Computed values

In experiments on PbHfS3 (Pnma), the volume is 23.40 Å³/atom (diffraction). We ran r2SCAN meta-GGA on PbHfS3 (Pnma) and found that its volume per atom is 23.1 Å3/atom.
Measurements on GaN (F-43m) at ambient pressure find a highest zone-centre phonon of 552 cm⁻¹. When cubic GaN (at 3 GPa) is calculated with PET-OMat-S (machine-learned potential) (remark: without LO-TO splitting), the top zone-centre optical mode is 526 cm^-1.
When BiBr4Te2 (P-1, triclinic) is calculated with HSE06 hybrid DFT, the calculated electronic band gap is 1.42 eV.
We ran r2SCAN meta-GGA on Zr-site Pb (PbZr) in ordered Zr0.25Ti0.75N (Pm-3m, cubic) (1 in 4) and found that its substitutional energy is 9.00 eV.